In the gas phase, Re has an ionization potential of 7.83 eV as a free atom.

The element Os has an ionization potential of 8.44 eV.